We ran r2SCAN on wurtzite gallium monophosphide (GaP) (space group P63mc) and found that its directionally averaged linear coefficient of thermal expansion (CTE) at 300 K is 4.960 ppm/K, its basal-plane linear expansion coefficient α_⊥ at 300 K is 4.881 ppm/K, its CTE ∥ c at 300 K is 5.116 ppm/K, its Grüneisen parameter at 300 K is 0.731, its C_p at 300 K is 43.54 J/(mol K) and its S(298.15 K) is 51.12 J/(mol K). In experiments on GaP (F-43m), the linear thermal expansion coefficient is 4.65 10⁻⁶/K (300 K), the Grüneisen parameter is 0.76 (high-temperature value, thermal expansion) and the standard entropy is 52.33 J/(mol K) (298 K). In experiments on GaP (cubic, F-43m), the linear thermal expansion coefficient is 5.3 10⁻⁶/K. In experiments on GaP (sphalerite, F-43m), the linear thermal expansion coefficient is 4.7 10⁻⁶/K. In experiments on GaP (zincblende, F-43m), the heat capacity is 43.903 J/(mol K) (300 K).

When SrLi (space group P4/mmm) is calculated with PBEsol, the directionally averaged linear coefficient of thermal expansion (CTE) at 300 K is 26.93 ppm/K, the Grüneisen parameter at 300 K is 0.938, the C_p at 300 K is 50.24 J/(mol K) and the S(298.15 K) is 82.72 J/(mol K).

We ran PET-OMAD-S (machine-learned potential) on elemental rhodium (Rh) (space group Fm-3m) and found that its directionally averaged linear coefficient of thermal expansion (CTE) at 300 K is 8.266 ppm/K, its Grüneisen parameter at 300 K is 2.366, its C_p at 300 K is 23.80 J/(mol K) and its S(298.15 K) is 29.80 J/(mol K). Experimentally, it has a linear thermal expansion coefficient of 8.5 10⁻⁶/K (fcc (A1), 273 to 373 K), a Grüneisen parameter of 2.32 (298 K, thermal expansion), a heat capacity of 25.5 J/(mol K) (293 K, labelled c_v in source) and a standard entropy of 31.5 J/(mol K) (298.15 K, evaluated compilation).

We ran PBEsol on rock-salt tin monoarsenide (SnAs) (pressure: 1 GPa) and found that its directionally averaged linear coefficient of thermal expansion (CTE) at 300 K is 14.61 ppm/K, its Grüneisen parameter at 300 K is 1.946, its C_p at 300 K is 50.30 J/(mol K) and its S(298.15 K) is 83.84 J/(mol K).